LaFBr2 [P63/mmc], on the lattice of LaFI2
functional: CAM-B3LYP
theoretical minimum direct band gap: 8.428 eV

GaTlSSe [#12], -3% strain applied along the [100] axis
functional: HSE
theoretical minimum direct band gap: 1.543 eV

GaLaH<sub>6</sub> [#166]
functional: r²SCAN+rVV10
remark: doubtful: the gap is so narrow that the bands may be crossed or inverted
theoretical minimum direct band gap: 1.590 eV

Zn<sub>5</sub>OSe<sub>4</sub> [#119]
functional: M06-2X
theoretical minimum direct band gap: 4.860 eV

Ca<sub>2</sub>SrN<sub>2</sub> [#164]
functional: DD-RSH-CAM
theoretical minimum direct band gap: 3.146 eV

InLaSe<sub>2</sub> [#31]
functional: RS-DDH+SOC
theoretical minimum direct band gap: 1.544 eV

Cu2ZnSnS4 [I-42m]
functional: HISS
theoretical minimum direct band gap: 1.652 eV

Sc2InAlN4 [C2/m]
functional: GGA-PBEsol
theoretical minimum direct band gap: 1.777 eV

Ga<sub>6</sub>P<sub>3</sub>As<sub>2</sub>Sb [#25]
functional: GGA-PBEsol
theoretical minimum direct band gap: 0.564 eV

HfMgF<sub>6</sub> [#12], at the lattice parameters of MgTiF<sub>6</sub>
functional: HSE
theoretical minimum direct band gap: 10.07 eV

Sr3In2O6 [I4/mmm]
functional: DD-PBE0
theoretical minimum direct band gap: 3.588 eV

Bi<sub>2</sub>O<sub>2</sub>S (bismuth oxysulphide) [#164], (0001) plane strained biaxially by -2%
functional: DD-r²SCANH
theoretical minimum direct band gap: 2.940 eV

SO<sub>3</sub> (sulfuric anhydride) [#14], (001) plane strained biaxially by +2%
functional: LDA
theoretical minimum direct band gap: 5.512 eV

BaRbSbCl<sub>6</sub> [#149]
functional: MS-B86bl
theoretical minimum direct band gap: 3.871 eV

MgTiO<sub>3</sub> (magnesium metatitanate) [#63], at the lattice parameters of MgSiO<sub>3</sub>
functional: HSE
theoretical minimum direct band gap: 3.452 eV
experimental value: unstrained MgTiO3 (R-3): band gap = 3.7 eV (298 K)

Al<sub>2</sub>In<sub>3</sub>P<sub>3</sub>As<sub>2</sub> [#160], (0001) plane strained biaxially by -1.2%
functional: r²SCAN
theoretical minimum direct band gap: 1.136 eV

BiSb3S2Se2Te2 [Pm], -2.4% uniaxial strain along [100]
functional: rev-vdW-DF2
theoretical minimum direct band gap: 0.202 eV

CdHfO<sub>3</sub> (cadmium hafnate) [#148], (10-10) plane strained biaxially by +2.4%
functional: HSE
theoretical minimum direct band gap: 4.479 eV
E<sub>strain</sub>: 9.472 meV per atom
mean biaxial stress (tension positive): 4.557 GPa

Mg2Cd3S2Se3 [R3m]
functional: HISS
theoretical minimum direct band gap: 2.438 eV

Sb<sub>7</sub>O<sub>5</sub>F<sub>11</sub> [#5], pressure: 5 GPa
functional: HSE
theoretical minimum direct band gap: 4.919 eV

La<sub>2</sub>O<sub>3</sub> (lanthanum(III) oxide) [#167], (0001) face, 10.3 Å thick
functional: HSE
theoretical minimum direct band gap: 2.939 eV
experimental value: La2O3 (C-form, Ia-3): optical gap = 5.6 eV (film, onset of strong absorption, UV absorption edge)

r-boron nitride
functional: LDA (VWN)
theoretical minimum direct band gap: 4.574 eV
experimental value: BN (hexagonal layered, P63/mmc): smallest direct gap = 6.36 eV (film, 300 K, photocurrent excitation spectroscopy)

K3TaSeTe3 [R3m], +0.5% uniaxial strain along [0001]
functional: revM11
theoretical minimum direct band gap: 6.276 eV

K2TlPO4 [Imm2], (100) surface, 5.7 Å film
functional: HSE
theoretical minimum direct band gap: 3.944 eV